HSE06+D3 gives a 2D slab of Pt2 S6 Zr1 (space group C2/m) (layer count 2) an energy of cleavage of 0.3 J/m². r2SCAN+rVV10 gives ordered CdTe0.25Se0.75 (space group Pmm2) an E_hull of 8 meV per atom, a cohesive energy per atom of 2.66 eV atom⁻¹, a D_calc of 5.66 g cm⁻³ and a ΔHf (incl. SOC) of -0.662 eV atom⁻¹. r2SCAN+rVV10 predicts that C19H6F6O6 (space group P21) has an E_hull of 246 meV per atom, a cohesive energy per atom of 5.58 eV atom⁻¹ and a D_calc of 1.82 g cm⁻³. PET-MAD-S 1.6 (machine-learned potential) predicts that MgLaAg2Hg2 (space group P-3m1) has a softest optical mode frequency at q = 0 (negative if unstable) of 30.59 1/cm. r2SCAN meta-GGA predicts that ordered Hf0.5Ti0.5MoN (space group Pm) (constrained to the HfZr2TiN2 lattice) has an electronic DOS in a window of about ±0.2 eV centered on the Fermi energy of 0.663 states/eV per atom, a Drude plasma energy ħω_p averaged over directions of 3.374 eV and an orientationally averaged ρλ figure of merit of 14.38 10⁻¹⁶ Ω m². r2SCAN meta-GGA gives hexagonal Pd2As a spectral width of the hyperbolic regime of 0.00 eV and an interband ε2 averaged over 800–2500 nm of 33. HSE06 hybrid DFT gives C replacing N in Ba3 Ca2 N6 Si2 (space group C2/c) (site (0.21, 0.09, 0.45), multiplicity 8, Wyckoff letter f) a (-/0) charge transition level above the VBM of 1.20 eV and a (-/0) charge transition level below the CBM of 1.43 eV. HSE06 hybrid DFT gives Ag1 Br1 Te1 (space group P2_1/m) a calculated lowest direct bandgap of 0.98 eV, a calculated E_gap with SO coupling of 0.64 eV and a calculated SOC-corrected minimum direct gap of 0.84 eV. HSE06 hybrid DFT predicts that Cd1 Cl2 O1 Pb1 (space group P2_1/c) has a calculated lowest direct bandgap of 4.37 eV, a calculated E_gap with SO coupling of 4.20 eV and a calculated SOC-corrected minimum direct gap of 4.20 eV. r2SCAN meta-GGA predicts that Cu5 Ge2 Mn1 (space group P4/mmm) has a modulus of rigidity (G) of 42.7 GPa, a tensile modulus of 115 GPa, a Poisson's ratio of 0.35, a D_calc of 8.43 g cm⁻³, a bulk modulus of 127 GPa and a universal anisotropic index of 0.23. r2SCAN+rVV10 predicts that face-centered cubic Pt(111)/ilmenite-type CaSnO3(0001) has a shortest interatomic distance across the interface of 2.76 Å and an interface dipole potential of 2.58 eV. r2SCAN+U gives NiTa2O6 (space group P42/mnm) a D_calc of 8.41 g cm⁻³ and a decomposition energy (negative if stable) of -35 meV per atom. r2SCAN meta-GGA predicts that the (112) surface of Ba3SrF8 (space group I4/mmm) (ending in F over 3 F) has a displacement of surface fluorine atoms away from the middle of the slab of -0.13 Å. HSE06 hybrid DFT predicts that As1 Bi1 O1 Zn1 (space group R-3m) (remark: doubtful: it includes the strain energy of another functional's geometry) has a formation energy per atom of -0.5 eV atom⁻¹. r2SCAN+U predicts that SrCo2(AsO4)2 (space group R-3) (at 300 K) has a κ_lat of 1.3 W/m·K, a phonon thermal conductivity of the isotopically pure crystal of 1.3 W/m·K, a lattice thermal conductivity at a grain size of 100 nm of 1.2 W/m·K, a lattice thermal diffusivity of 0.50 mm²/s and a ρc_v of 2.55 MJ/(m³ K). r2SCAN+rVV10 gives anosovite-type Ta3N5(001)/cubic BaO(100) a W_sep of 1.66 J/m², a shortest interatomic distance across the interface of 1.98 Å and an interface dipole potential of 2.17 eV. r2SCAN meta-GGA predicts that Cu1 Sc8 Se3 (space group Pm) has a Sc 3d partial density of states at the Fermi level per eV per Sc atom of 1.01, a Cu 3d partial density of states at the Fermi level per eV per Cu atom of 0.13 and a Se 4p partial density of states at the Fermi level per eV per Se atom of 0.040. PET-OMat-S (machine-learned potential) predicts that Ru3Co2Al5 (space group R-3m) has an average volume per atom of 13 A^3/atom. r2SCAN meta-GGA gives Ca1 Pt2 Ti2 (space group I4/mmm) a colour parameter L* of 74, an a* value of -1, a CIELAB yellow-blue coordinate b* of 6 and a C*ab of 6. r2SCAN meta-GGA gives F3 N1 Nd2 (space group C2/m) a formation energy per atom of -3.5 eV atom⁻¹. r2SCAN meta-GGA predicts that delafossite CuAlO2 (space group R-3m) ((10-10) plane strained biaxially by +2%) has a softest optical mode frequency at q = 0 (negative if unstable) of 159.0 1/cm, an average high-frequency dielectric constant of 5.243 and a mean long-wavelength refractive index of 2.290. Measurements on unstrained CuAlO2 (R-3m) find an electronic permittivity of 5.1 (single crystal, in the basal plane, fit to refractive-index dispersion from interference fringes). r2SCAN+rVV10 gives Bi1 Br6 Ga1 Na2 (space group R3) an E_hull of 88 meV per atom, a cohesive energy per atom of 2.80 eV atom⁻¹, a D_calc of 4.22 g cm⁻³ and a ΔHf (incl. SOC) of -1.092 eV atom⁻¹. r2SCAN+rVV10 predicts that bcc Cr(110)/tetragonal AgGaSe2(101) has a shortest interatomic distance across the interface of 2.41 Å and an interface dipole potential of -0.603 eV. r2SCAN+rVV10 gives Ba2 Ni2 Si1 (space group R-3m) an average volume per atom of 26 A^3/atom.